AgSi2BO6 (C2/c) / DFT (r2SCAN) / energy above the hull (EAH) 37 meV atom⁻¹ / cohesive energy (E_coh) 5.99 eV/atom / crystallographic density D_x 3.83 g/cm^3
AlTaO4 (P2/c) / DFT (r2SCAN) / volume per atom 10.0 Å3/atom [measured: AlTaO4 (C2/m): volume = 11.73 Å³/atom (diffraction)]
CaPbCdO2ICl (Cm) / DFT (r2SCAN) / harmonic mean of the directional hole effective masses 1.240 m₀ / highest Γ-point phonon frequency of the simulation cell 496.6 cm⁻¹ / ΔH_mix relative to CaPbCdO2Cl2 (Cm) and CaPbCdO2I2 (Cm) -2.405 meV atom⁻¹
ScRhSn (P63/mmc) / DFT (r2SCAN) / n(Sc 3d) per atom summed over filled states 1.8 / Sc 3d-band center vs. E_F (occupied states) -2.18 eV / n(Rh 4d) per atom summed over filled states 8.5 / Rh 4d-band center vs. E_F (occupied states) -2.48 eV / n(Sn 5s) per atom summed over filled states 1.4 / Sn 5s-band center vs. E_F (occupied states) -8.18 eV
LaRhSi3 (I4mm) / DFT (r2SCAN) / average DOS within approximately ±0.2 eV of the Fermi level 0.339 states/eV per atom
Ca2CrTaO6 (I4/m) / hybrid DFT (HSE06) / size of the largest magnetic moment inside any chromium atomic sphere 2.40 μB
K3YSb2O6 (P-3m1) / DFT (r2SCAN) / energy above the hull (EAH) 0.0 meV atom⁻¹ / cohesive energy (E_coh) 4.58 eV/atom / crystallographic density D_x 4.04 g/cm^3 / ΔH_f (incl. SOC) -2.175 eV/atom
P (C2/m), (110) surface / r2SCAN+D4 / surface formation energy 0.12 J/m^2
SrFe2PAs (I4mm) / DFT (r2SCAN) / bulk modulus 92 GPa
hcp Cd, P = 3 GPa / optB88-vdW (remark: doubtful: the k-mesh, or the interpolation on it, may be too coarse) / volume per atom 21.0 Å3/atom [measured: Cd (P63/mmc) at ambient pressure: volume = 21.59 Å³/atom (diffraction)]
Pt8In2As (P4/mmm) / DFT (r2SCAN) / mean atoms-in-molecules (AIM) charge on Pt -0.35 e / mean atoms-in-molecules (AIM) charge on In 1.17 e / mean atoms-in-molecules (AIM) charge on As 0.44 e
YBiO4 (P2/c), F-for-O substitution (F_{O}), 4g position (0.24, 0.06, 0.57), host decomposition products as atomic reservoirs / r2SCAN with HSE06 band edges / charge-state +1 formation energy (E_F at the VB maximum) -1.30 eV
Mg14AlSb (Amm2) / DFT (r2SCAN) / mean atoms-in-molecules (AIM) charge on Al -2.70 e / mean atoms-in-molecules (AIM) charge on Sb -2.41 e
monoclinic WP2, (100) plane strained biaxially by +3%, remaining dimensions unchanged / PET-OMat-S (machine-learned potential) (remark: without LO-TO splitting) / highest Γ-point phonon frequency 441 cm⁻¹ [measured: unstrained WP2 (C2/m): highest zone-centre phonon = 508 cm⁻¹ (single crystal, Raman scattering)]
Li2US3 (C2/m) / hybrid DFT (HSE06) / calculated bandgap 2.26 eV
monoclinic In2Ge2O7, electron transport / r2SCAN + SOC / thermoelectric power at 600 K and a carrier density of 1e+18 cm⁻³ -415 μV K⁻¹ / thermoelectric power at 600 K and a carrier density of 1e+19 cm⁻³ -224 μV K⁻¹ / thermoelectric power at 600 K and a carrier density of 1e+20 cm⁻³ -76 μV K⁻¹
C16H19NO4 (P21) / hybrid DFT (HSE06) / calculated E_g (direct) 3.89 eV / calculated electronic band gap E_g with SOC included 3.89 eV
cubic CaO(100) on cubic NaH(100) / r2SCAN+rVV10 / work per unit area to separate the interface into two free surfaces 1.03 J/m^2 / shortest distance across the interface 2.39 Å / interfacial dipole shift -0.279 eV
TiCo6Ge6 (P6/mmm), -1.5% strain applied along the [0001] axis / DFT (r2SCAN) / average DOS within approximately ±0.4 eV of the Fermi level 0.599 states/eV per atom / strain energy per atom 3.097 meV atom⁻¹ / uniaxial stress (tension positive) -5.482 GPa
La2SnN (R-3m) / DFT (PBEsol) / bulk modulus 76 GPa
Nb3Pd (Pm-3n) / HSE12s+SOC / average DOS within approximately ±0.2 eV of the Fermi level 0.945 states/eV per atom
(10-1) ordered Hf0.5Ti0.5O2 surface (P2/c), top layer O, then HfTiO2 / DFT (r2SCAN) / surface relaxation Δz of the outer O atoms (relative to the slab center, outward positive) 0.21 Å
Sr3Si0.625Ge0.375O (Pnma), chemically disordered alloy / hybrid DFT (HSE06) / calculated bandgap 0.70 eV
Ba4Nb2O9 (P-3m1) / DFT (r2SCAN) / band gap pressure coefficient 21.7 meV/GPa / calculated volume deformation potential of the band gap a_V -1.82 eV / calculated volume deformation potential of the minimum direct band gap -0.54 eV / bulk modulus B 84.1 GPa